Simulation summary

Task: estimate the r²SCAN result for Sc2InGaO6 (R3, #146) (R3 ordering, 33% unlike pairs).
Answer: volume per atom 12.3 A^3/atom

When unstrained Ca2CuO3 (Immm) is measured, the volume is 12.56 Å³/atom (diffraction).
Q: What does HSE06 give for Ca2CuO3 (Immm) (+1% biaxial strain in the (100) plane)?
A: The volume per atom is 12.7 A^3/atom.

Q: What does PET-OMat-S (machine-learned potential) give for Y4PdPtAl2 (Pmm2, #25) (periodic 1/1 multilayer)?
A: The volume per atom is 23.7 A^3/atom.

Task: estimate the r2SCAN+U result for Mg4Mo2O9 (C2/c).
Answer: volume per atom 10.6 A^3/atom

Task: estimate the rev-vdW-DF2 result for ScHf3Nb2 (P-62m, #189).
Answer: volume per atom 21.0 A^3/atom

Q: What does r²SCAN give for a disordered solid solution of Nb2Al0.5In0.5C (P63/mmc, #194)?
A: The volume per atom is 15.2 A^3/atom.

Q: What does HSE06 give for ZnSbP (R3m, #160)?
A: The volume per atom is 20.5 A^3/atom.

Q: What does r²SCAN give for La3SbSe2 (Immm, #71)?
A: The volume per atom is 30.8 A^3/atom.

Q: What does MS0 give for Mg4ZnSiAl4 (Pmmm, #47) (periodic 1/1 multilayer)?
A: The volume per atom is 18.2 A^3/atom.

Q: What does r²SCAN give for Hf2V6SiGe3 (C2)?
A: The volume per atom is 15.1 A^3/atom.

Q: What does optPBE-vdW give for MnAl2 (P4/mmm, #123)?
A: The volume per atom is 16.1 A^3/atom.

Task: estimate the r²SCAN result for Zr3InC (Cmcm, #63).
Answer: volume per atom 19.2 A^3/atom

Task: estimate the r²SCAN result for Nb5W2 (R-3m, #166).
Answer: volume per atom 17.3 A^3/atom

Q: What does PET-OMAD-S (machine-learned potential) give for Hf3ZrV4C6N2 (Pm, #6)?
A: The volume per atom is 10.3 A^3/atom.

Q: What does rev-vdW-DF2 give for CaLiP (P63/mmc, #194)?
A: The volume per atom is 19.0 A^3/atom.

Task: estimate the r²SCAN result for PdAu3 (Pmmn, #59).
Answer: volume per atom 16.9 A^3/atom